Task: estimate the HSE06+SOC result for Ba3ZnON2 [P4/mmm].
Answer: Seebeck coefficient S (undoped, DOS scattering, 600 K) -723 μV/K and Seebeck coefficient S (undoped, DOS scattering, 900 K) -574 μV/K

Task: estimate the DFT (r2SCAN) result for GdPd2Si [Pnma].
Answer: plasma frequency 2.49 eV, root mean square (RMS) electron velocity on the Fermi surface 3.21 ×10⁵ m/s, product of electrical resistivity ρ and carrier mean free path λ 27.7 ×10⁻¹⁶ Ω m², lowest free-carrier plasma energy 1.84 eV, maximum plasma frequency 3.04 eV and ρλ product along the best axis 19.6 ×10⁻¹⁶ Ω m²

Q: What does DFT (r2SCAN) give for V8Fe [I4/mmm]?
A: The Im ε_inter at ħω = 0.5 eV is 80, the Im ε_inter at ħω = 0.75 eV is 49, the Im ε_inter at ħω = 1 eV is 39, the Im ε_inter at ħω = 1.25 eV is 33, the Im ε_inter at ħω = 1.5 eV is 28 and the Im ε_inter at ħω = 2 eV is 26.

Q: What does DFT (r2SCAN) give for CaAg2Ge2 [I4/mmm]?
A: The average linear coefficient of thermal expansion (CTE) at 100 K is 14.4 ppm/K, the average linear coefficient of thermal expansion (CTE) at 200 K is 17.7 ppm/K, the average linear coefficient of thermal expansion (CTE) at 300 K is 18.5 ppm/K, the average linear coefficient of thermal expansion (CTE) at 400 K is 18.8 ppm/K, the average linear coefficient of thermal expansion (CTE) at 500 K is 19.0 ppm/K and the average linear coefficient of thermal expansion (CTE) at 700 K is 19.2 ppm/K.

Task: estimate the DFT (r2SCAN) result for Ga3V8Mo4S24 [P1].
Answer: μ_0M_s 0.12 T

Q: What does DFT (r2SCAN) give for TiWN2 [P63/mmc]?
A: The volumetric mass density is 11.01 g/cc, the cohesive energy is 6.53 eV/atom and the density of states at the Fermi energy is 0.51 per eV per atom.

Q: What does r²SCAN+U give for CrP4O12 [C2/c]?
A: The elastic stiffness C44 is 0.4 GPa, the elastic stiffness C55 is 28.0 GPa, the elastic stiffness C66 is 33.5 GPa, the elastic stiffness C15 is -1.7 GPa, the elastic stiffness C25 is 12.3 GPa and the elastic stiffness C35 is -9.9 GPa.

Q: What does DFT (PBEsol) give for Cd2HgS2Te [P3m1]?
A: The lowest Γ-point phonon frequency excluding acoustic modes (imaginary reported as negative) is 21.47 cm^-1.

Task: estimate the DFT (r2SCAN) result for Al10Ge2O19 [Cmc21].
Answer: rms vibrational amplitude of Al in the a direction at 298 K 0.058 Å, root-mean-square displacement of aluminum atoms along b at 298 K 0.067 Å, 298 K rms displacement ⟨u_c²⟩^(1/2) of aluminum atoms 0.065 Å, rms vibrational amplitude of Ge in the a direction at 298 K 0.057 Å, root-mean-square displacement of germanium atoms along b at 298 K 0.059 Å and 298 K rms displacement ⟨u_c²⟩^(1/2) of germanium atoms 0.065 Å

Task: estimate the r²SCAN+D4 result for Na4Be4AsP3 [I4mm].
Answer: lowest Γ-point phonon frequency excluding acoustic modes (imaginary reported as negative) 142.3 cm^-1, one-third of the trace of the high-frequency dielectric tensor 6.814 and mean long-wavelength refractive index 2.610

Q: What does PBEsol+SOC give for Sc2MgIr4In [P4/mmm]?
A: The critical temperature T_c (Coulomb pseudopotential μ* = 0.10) is 0.00 K and the critical temperature T_c (Coulomb pseudopotential μ* = 0.16) is 0.00 K.

Q: What does DFT (r2SCAN) give for PaZrCo2 [Amm2]?
A: The ρλ figure of merit along the worst transport axis is 18.9 ×10⁻¹⁶ Ω m².

Task: estimate the DFT (r2SCAN) result for WMo2Cr3 [Cmmm].
Answer: R at λ = 450 nm 58 %, R at λ = 550 nm 61 %, R at λ = 633 nm 60 % and R at λ = 650 nm 60 %

Q: What does hybrid DFT (HSE06) give for cubic perovskite CsMgF3 (Pm-3m starting model)?
A: The cell volume per atom is 14.9 Å³ per atom.

Q: What does r²SCAN+D3(BJ) give for AlBr2I [C2/m]?
A: The calculated smallest valence-to-conduction band gap at the same k-point is 3.493 eV.

Q: What does rVV10 give for Fe2BP3O12 [P63/m]?
A: The calculated band gap E_g is 1.21 eV.

Task: estimate the DFT (r2SCAN) result for Eu2Zn(BO3)2 [C2/m].
Answer: cell volume per atom 11.4 Å³ per atom

Task: estimate the r²SCAN+rVV10 result for MgGaAt5 [C2/m].
Answer: cell volume per atom 40.8 Å³ per atom

Task: estimate the DFT (r2SCAN) result for LaRu2Ga2C [P4/mmm].
Answer: magnitude of e²qQ/h at the Ru site 46.3 MHz, highest Ru NQR frequency 13.9 MHz, V_zz at the Ga nucleus -0.70 ×10²¹ V/m², η of the EFG at Ga 0.00, magnitude of e²qQ/h at the Ga site 2.88 MHz and highest Ga NQR frequency 1.44 MHz

Task: estimate the HISS result for a cobalt-on-platinum substitution (Co_Pt) in HfPtNi4 [F-43m] (1 of 4 replaced).
Answer: spin polarization around the Fermi energy 2.83 %, total magnetic moment per cell 8.499 μ_B and maximum local spin moment 1.840 μ_B

Q: What does DFT (r2SCAN) give for CuSn(SO4)2 [P-1]?
A: The magnetic moment is 0.00 Bohr magnetons per atom.

Q: What does r²SCAN+rVV10 give for Cs2NaZrBr6 [Fm-3m]?
A: The magnitude of e²qQ/h at the Na site is 0.182 MHz, the highest Na NQR frequency is 0.091 MHz, the V_zz at the Zr nucleus is 11.2 ×10²¹ V/m², the η of the EFG at Zr is 0.18, the magnitude of e²qQ/h at the Zr site is 47.6 MHz and the highest Zr NQR frequency is 14.2 MHz.

Q: What does DFT (r2SCAN) give for AuAlCr4S8 [F-43m] (300 K)?
A: The wavenumber below which vibrational modes carry 50% of the heat current is 72 cm^-1 and the wavenumber below which vibrational modes carry 90% of the heat current is 213 cm^-1.

Q: What does DFT (r2SCAN) give for Cs3ClF6 [Immm]?
A: The number of electrons in occupied 5p states per Cs atom is 5.9, the DOS-weighted average of E − E_VBM over occupied Cs 5p states is -5.70 eV, the number of electrons in occupied 3p states per Cl atom is 3.5, the DOS-weighted average of E − E_VBM over occupied Cl 3p states is -6.25 eV, the number of electrons in occupied 2p states per F atom is 5.6 and the DOS-weighted average of E − E_VBM over occupied F 2p states is -2.66 eV.

Q: What does DFT (r2SCAN) give for Nb6VPt [Pm-3]?
A: The mean V spin magnetic moment including the spin polarization it induces is 1.55 μ_B.

Task: estimate the DFT (r2SCAN) result for Zn4PdO5 [P42/mmc].
Answer: electronic dielectric permittivity ε_el (r2SCAN meta-GGA) 5.00

Task: estimate the r²SCAN+U+rVV10 shifted to the HSE06 gap result for K2MoBr6 [I4/m].
Answer: calculated E_onset − E_g 0.13 eV, E_onset (direct absorption, α = 10/μm) 1.63 eV and ideal PCE at 0.5 μm absorber thickness (direct transitions only) 27.4 %

Q: What does DFT (r2SCAN) give for CuGa5S8 [P-42m]?
A: The elastic stiffness C11 is 81.9 GPa, the elastic stiffness C12 is 47.9 GPa, the elastic stiffness C13 is 35.4 GPa, the elastic stiffness C33 is 76.6 GPa, the elastic stiffness C44 is 39.8 GPa and the elastic stiffness C66 is 55.3 GPa.

Experimentally, La2NiRuO6 (P21/c) has a volume of 12.25 Å³/atom (diffraction).
Task: estimate the r²SCAN+U result for La2NiRuO6 [R-3].
Answer: cell volume per atom 12.2 Å³ per atom

Task: estimate the DFT (r2SCAN) result for CaRu2P2 [I4/mmm].
Answer: ħω_p 4.2 eV, root-mean-square Fermi velocity 0.66 ×10⁶ m/s, logarithmic average phonon frequency ω_log 19 meV, root-mean-square phonon energy ħω_2 weighted by electron–phonon coupling 27 meV, λ⟨(ħω)²⟩ 210 meV² and energy below which phonons contribute 50% of the EPC constant λ 20 meV

Experiment gives BiMn2O5 (Pbam) a band gap of 1.2 eV (approximate value).
Task: estimate the LAK result for BiMn2O5 [Pbam].
Answer: calculated smallest valence-to-conduction band separation at the same k-point 1.76 eV

Q: What does DFT (r2SCAN) give for the (001) facet of LaRu2RhB2 [Cmmm] (top layer a half layer of LaB2, then Ru2Rh)?
A: The surface formation energy is 2.14 J m-2.